- KSmS2 (α-NaFeO2 type, R-3m, hexagonal axes, 12 atoms per cell, X-ray diffraction): cell volume V (measured) 317.9 Å³
- YbPdAl (Pnma, 12 atoms per cell, X-ray diffraction): cell volume V (measured) 231.4 Å³
- KCdCO3F (P-6c2, 14 atoms per cell): cell volume V (measured) 202 Å³
- ThTe (CsCl type, Pm-3m, 2 atoms per cell, X-ray diffraction): cell volume V (measured) 56.27 Å³
- LiCo6Ge6 (P6/mmm, Z = 1, single crystal, X-ray diffraction): cell volume V (measured) 170.6 Å³
- Ag2TeS3 (Cc, Z = 4, diffraction): cell volume V (measured) 549.5 Å³
- CeAs (Fm-3m, 8 atoms per cell, diffraction): cell volume V (measured) 222.5 Å³
- NdMg3 (BiF3 type, Fm-3m, Z = 4, powder, X-ray Rietveld refinement): cell volume V (measured) 399.2 Å³
- Na2CuP2O7 (P21/c, Z = 4, diffraction): cell volume V (measured) 607.4 Å³
- RbF (fcc, Fm-3m, 8 atoms per cell, 298 K): cell volume V (measured) 180.5 Å³
- AlSb (F-43m, 8 atoms per cell, 298 K): cell volume V (measured) 231 Å³
- Ca5As4H10O20 (C2/c, Z = 4, diffraction): cell volume V (measured) 1865 Å³
- VBr3 (FeCl3 type, R-3, hexagonal axes, Z = 6, 298 K): cell volume V (measured) 657.3 Å³
- Ba2LiOsO6 (double perovskite, Fm-3m, 40 atoms per cell): cell volume V (measured) 532.3 Å³
- PrMg (Pm-3m, Z = 1, diffraction): cell volume V (measured) 58.64 Å³
- NdOs2 (MgZn2 type (C14), P63/mmc, 12 atoms per cell): cell volume V (measured) 222.7 Å³
- VH6SO8 (P21/c, 64 atoms per cell, diffraction): cell volume V (measured) 633.5 Å³
- Ag2Cu2O3 (I41/amd, 28 atoms per cell, single crystal, single-crystal X-ray diffraction): cell volume V (measured) 372.7 Å³
- C7H7N2O2 (P-1, Z = 2, 298 K, diffraction): cell volume V (measured) 357.6 Å³
- KPH4C2O6 (P21, 28 atoms per cell, 90 K, diffraction): cell volume V (measured) 302.5 Å³
- CeZn (CsCl type, Pm-3m, Z = 1): cell volume V (measured) 50.82 Å³
- CuFeS2 (tetragonal, I-42d, 16 atoms per cell): cell volume V (measured) 290.2 Å³
- BaB6 (simple cubic CsCl structure, Pm-3m, 7 atoms per cell): cell volume V (measured) 77.8 Å³
- Al5C3N (alloy, P63/mmc, Z = 2, joint neutron powder and single-crystal X-ray refinement): cell volume V (measured) 201.6 Å³
- Cd3B2O6 (Pnnm, Z = 2, 290 K, diffraction): cell volume V (measured) 257.4 Å³
- Ce7O12 (R-3, hexagonal axes, Z = 3, diffraction): cell volume V (measured) 891.6 Å³
- V3Pd (A15, Pm-3n, Z = 2): cell volume V (measured) 112.5 Å³
- C6H2ONBr2Cl3 (P21/c, Z = 4, 150 K, diffraction): cell volume V (measured) 1063 Å³
- CuFeS2 (chalcopyrite, tetragonal α, I-42d, 16 atoms per cell, XRD Rietveld): cell volume V (measured) 290.9 Å³
- C3H2ON (P-1, Z = 4, 100 K, diffraction): cell volume V (measured) 291.7 Å³
- Ca2ZnSi2O7 (melilite, P-421m, Z = 2, 298 K, X-ray diffraction): cell volume V (measured) 310.3 Å³
- Ba2PCl (R-3m, hexagonal axes, Z = 3, diffraction): cell volume V (measured) 421.8 Å³